Simulation summary

The (010) surface of β-Li3TaO4 [C2/c] (ending in Li3O3 over TaO, from the bulk band edges) was studied in HSE, where its surface EA equals 1.05 eV.
gallium orthoniobate (100) [C2/m, No. 12] (terminated by O over Nb, from the bulk band edges) was studied in HSE, where its surface EA equals 5.86 eV.
aluminium monoxycarbide (110) [I$\bar{4}$2d, No. 122] (9.4 Å slab) was studied in LDA, where its surface EA equals 4.01 eV.
barium diselenide (20$\bar{1}$) [C2/c, No. 15] (terminated by Se over Ba, from the bulk band edges) was studied in HSE, where its surface EA equals 2.86 eV.
Within r²SCAN, La$_3$NOS$_2$ (100) [C2/m, No. 12] (7.8 Å slab) is found to have a surface EA of 2.23 eV.
barium zirconium oxide (010) [Imma, No. 74] (terminated by ZrO$_2$ over BaO, from the bulk band edges) was studied in r²SCAN, where its surface EA equals 1.96 eV.
Ga$_3$AlN$_4$ (010) [Cm, No. 8] (4.7 Å slab) was studied in LDA, where its surface EA equals 4.38 eV.
Within LDA, Na$_2$MgSnSe$_4$ (100) [I$\bar{4}$, No. 82] (17.2 Å slab) is found to have a surface EA of 4.30 eV.
Within LDA, β-RbCrCl$_3$ (100) [C2/m, No. 12] (12.0 Å slab) (remark: not the ground state) is found to have a surface EA of 3.47 eV.
The (100) surface of C6H8ClCuN2 [C2/c] (ending in 2 H over H, from the bulk band edges) was studied in r2SCAN+rVV10, where its surface EA equals 2.36 eV.
beta-stannous selenide (010) [Cmcm, No. 63] (terminated by Sn over Se, from the bulk band edges) was studied in r2SCAN+rVV10, where its surface EA equals 4.02 eV. In the lab, SnSe (orthorhombic (GeS-type, Pnma)) shows a surface electron affinity of 4.03 eV ((100) face, photoemission plus optical absorption).
MgHgCd$_2$S$_4$ (110) [I$\bar{4}$2m, No. 121] (terminated by MgHgS$_2$ over Cd$_2$S$_2$, from the bulk band edges) was studied in r2SCAN+rVV10, where its surface EA equals 4.70 eV.
The (211) surface of cubic K2TeCl6 [Fm-3m] (ending in KCl (out of K2TeCl2) over half a plane of Cl and K2TeCl2, from the bulk band edges) was studied in HSE, where its surface EA equals 3.51 eV.
In$_3$AsSe$_2$S (010) [Pmn2$_1$, No. 31] (terminated by InAs over InS, from the bulk band edges) was studied in r2SCAN+rVV10, where its surface EA equals 4.33 eV.
Within HSE, α-BaZr(PO$_4$)$_2$ (101) [C2/m, No. 12] (terminated by O over O and 2 O, from the bulk band edges) is found to have a surface EA of 2.43 eV.
Within r²SCAN, Ag$_2$SbBS$_4$ (100) [Pmn2$_1$, No. 31] (terminated by a half layer of Ag over S, SbBS$_2$, S, 2 Ag and S, from the bulk band edges) is found to have a surface EA of 4.64 eV.
Within HSE, C$_3$H$_4$KN$_7$O (100) [P2$_1$, No. 4] (terminated by 2 H over CN (out of CH$_2$N), a half layer of N$_4$O$_2$, C, 2 H (out of CH$_2$N) and C, from the bulk band edges) is found to have a surface EA of 1.35 eV.
Within optB88-vdW, a nanosheet of BiGeSbTe4 is found to have an EA of 4.31 eV.
high-pressure cubic palladium difluoride (100) (terminated by F over Pd, from the bulk band edges) was studied in r²SCAN, where its surface EA equals 5.28 eV.
A two-dimensional crystal of InAlS$_3$ [Cmc2$_1$, No. 36] (layer number N = 1) was studied in LDA, where its surface EA equals 4.83 eV.
Mg$_3$PdO$_2$(BO$_3$)$_2$ (111) [C2/m, No. 12] (terminated by O over a half layer of Mg$_2$B$_2$, 2 O, O and MgPd, from the bulk band edges) was studied in r²SCAN, where its surface EA equals 5.10 eV.
InMoO$_4$ (100) [Cmmm, No. 65] (terminated by O over InMoO$_2$, from the bulk band edges) was studied in r2SCAN+U, where its surface EA equals 5.36 eV.
Within HSE, the (100) surface of ZnSc2O4 [Fd-3m] (ending in half a plane of Zn over Sc2O4, from the bulk band edges) is found to have a surface EA of 1.73 eV.
Within HSE, marinite lithium manganese sulfate (010) (terminated by O (out of LiO$_2$) over SO, LiO (out of LiO$_2$) and O, from the bulk band edges) is found to have a surface EA of 2.39 eV.